Task: estimate the r²SCAN+rVV10 result for SO2ClF in Pca21.
Answer: E_hull 0.0 meV per atom, cohesive energy Ec 3.46 eV atom⁻¹ and density ρ 2.25 g/cm3

Q: What does DFT-r2SCAN give for InTi₂C in R3̄m, no. 166?
A: The electronic density of states near the Fermi level (within about 0.2 eV) is 0.320 states/eV per atom and the average vF is 4.574 10⁵ m/s.

Task: estimate the r²SCAN+rVV10 result for Cs₂PdSe₂ in Immm, no. 71.
Answer: incompressibility 31 GPa

Task: estimate the r²SCAN+rVV10 result for La₄BiSbN in Cmcm, no. 63.
Answer: magnetization M 0.00 Bohr magnetons per atom

Task: estimate the DFT-r2SCAN result for SrHfN2 in P4/nmm.
Answer: elastic shear modulus 47.4 GPa, elastic modulus 126 GPa, Poisson ratio (ν) 0.33, density ρ 7.33 g/cm3, bulk modulus of elasticity 121 GPa and AU 2.5

Q: What does DFT-r2SCAN give for CaLa₆Zn₅ in Cmmm, no. 65?
A: The imaginary part of the interband dielectric function at 3 eV is 7.2 and the imaginary part of the interband dielectric function at 5 eV is 6.3.

Task: estimate the GW (G0W0 from r²SCAN) result for Cs₂LiInCl₆ in Fm3̄m, no. 225 (lattice parameters set to Cs₂LiFeCl₆ values).
Answer: calculated VBM–CBM gap 5.68 eV

Q: What does DFT-HSE06 give for Ba₂ZrTcO₆ in Fm3̄m, no. 225?
A: The calculated Eg (direct) is 2.50 eV.

Q: What does PET-MAD-S 1.6 (machine-learned potential) give for Ta₂Ga₃ in P1̄, no. 2?
A: The atomic volume is 16.3 A^3/atom.

Task: estimate the r²SCAN+U shifted to the HSE06 gap result for YCoW2O8 in P2.
Answer: refractive index at 589 nm for light polarized along b 2.06, refractive index at 589 nm in a direction 11° from the a axis 2.28 and 589 nm refractive index for polarization 16° off the c-axis 2.47

Task: estimate the DFT-r2SCAN result for LiVPb₂O₆ in R3, no. 146.
Answer: CBM effective mass 0.54 m₀

Q: What does r²SCAN+rVV10 give for Ag₂CdSnTe₂Se₂ in Fmm2, no. 42?
A: The linear strain along a (%) per 1% increase in volume is 0.36, the percent change in lattice parameter b per 1% change in volume is 0.29 and the % change in c per 1% change in cell volume is 0.35.

Task: estimate the DFT-HSE06 result for TlFeMo₂O₈ in P3̄m1, no. 164.
Answer: calculated VBM–CBM gap 3.91 eV

Task: estimate the DFT-r2SCAN result for LaAsSe₃ in Pnma, no. 62.
Answer: atomic volume 24.6 A^3/atom

Q: What does r²SCAN+rVV10 give for C₁₅H₁₅NO₄S in P1̄, no. 2?
A: The hole mass mh at 17° off the b-axis is 17 m₀ and the effective mass of holes in a direction inclined at 20° to [011̄] is 39 m₀.

Q: What does r²SCAN+rVV10 shifted to the HSE06 gap give for C15H10Br4N2 in P-1?
A: The RI (long-wavelength limit) is 1.87, the ion-clamped dielectric constant is 3.51, the index of refraction at 589 nm is 1.94, the optical birefringence (λ → ∞) is 0.204, the birefringence at 589 nm is 0.231 and the V-number is 17.

Task: estimate the DFT-HSE06 result for AuSn₂P in R3̄m, no. 166.
Answer: calculated VBM–CBM gap 0.00 eV

Task: estimate the DFT-r2SCAN result for Ba₂YCu₅S₆(101̄) in C2/m, no. 12 (top layer Cu, then 2 S, from the bulk band edges).
Answer: valence band maximum below the vacuum level 4.86 eV

Experiment gives Sr3CaRu2O9 (P21/c) an ordered moment of 1.77 μB (for Ru, 1.5 K, neutron powder diffraction).
Q: What does DFT-r2SCAN give for Sr3CaRu2O9 in P21/c?
A: The maximum spin moment within an atomic sphere is 1.44 μ_B and the energy of the most stable non-altermagnetic spin configuration with respect to the most stable altermagnetic one is -12 meV per magnetic atom.

Q: What does DFT-r2SCAN give for LaAg₃Al₂(101̄0) in P6/mmm, no. 191 (top layer half a layer of Al, then 2 Ag)?
A: The work function is 4.26 eV.

Q: What does r²SCAN shifted to the HSE06 gap give for RbSiH₅ in Ima2, no. 46?
A: The index of refraction for a-polarized light (589 nm) is 1.75, the refractive index at 589 nm for light polarized along b is 1.80 and the index of refraction for c-polarized light (589 nm) is 1.87.

Task: estimate the DFT-r2SCAN result for Ti₄Co₇Sn₆ in R3̄m, no. 166.
Answer: average Bader volume of Ti 11.3 Å³, average Bader volume of Co 14.5 Å³ and average Bader volume of Sn 20.9 Å³

Task: estimate the DFT-r2SCAN result for MgZnO₂ in Pmc2₁, no. 26.
Answer: density ρ 4.28 g/cm3, energy above the lowest-energy combination of other phases 51 meV per atom and cohesive energy Ec 4.47 eV atom⁻¹

Q: What does DFT-r2SCAN give for FeNi₆As in P4/mmm, no. 123?
A: The magnetization M is 0.84 Bohr magnetons per atom.

Q: What does DFT-r2SCAN give for Hf₃Zr₃In₂ in Pmmm, no. 47?
A: The mean Bader effective charge QB of Hf is 0.34 e, the mean Bader effective charge QB of Zr is 0.57 e and the mean Bader effective charge QB of In is -1.38 e.

Task: estimate the r²SCANh result for takedaite (Ca₃(BO₃)₂).
Answer: magnetization M 0.00 Bohr magnetons per atom

Task: estimate the MACE-MPA-0 (machine-learned potential) result for AcLuS₃ in Cmcm, no. 63 (lattice parameters set to AcLuSe₃ values).
Answer: lowest q = 0 optical phonon frequency ν_opt (minus sign if imaginary) 35.28 1/cm

Q: What does DFT-r2SCAN give for Ca₂InGaS₅ in Cmc2₁, no. 36?
A: The elastic shear modulus is 19.8 GPa, the elastic modulus is 52.6 GPa, the Poisson ratio (ν) is 0.33, the density ρ is 3.63 g/cm3, the bulk modulus of elasticity is 50.1 GPa and the AU is 6.4.

Task: estimate the DFT-r2SCAN result for Y4Si2C in C2/m.
Answer: single-crystal elastic constant C44 75.0 GPa, single-crystal elastic constant C55 74.4 GPa, single-crystal elastic constant C66 69.3 GPa, single-crystal elastic constant C15 0.2 GPa, single-crystal elastic constant C25 -3.7 GPa and single-crystal elastic constant C35 8.5 GPa

Task: estimate the DFT-r2SCAN result for La2CuZnSi2 in P-6m2.
Answer: imaginary part of the interband dielectric function at 3 eV 11 and imaginary part of the interband dielectric function at 5 eV 9.4

Q: What does DFT-PBEsol give for Hf₄CF₃ in Pm3̄m, no. 221?
A: The atomic volume is 13.3 A^3/atom.

Task: estimate the AK13 result for Ca₂GeP₂ in Cmc2₁, no. 36.
Answer: direction-averaged hole mass mh (harmonic mean) 0.461 m₀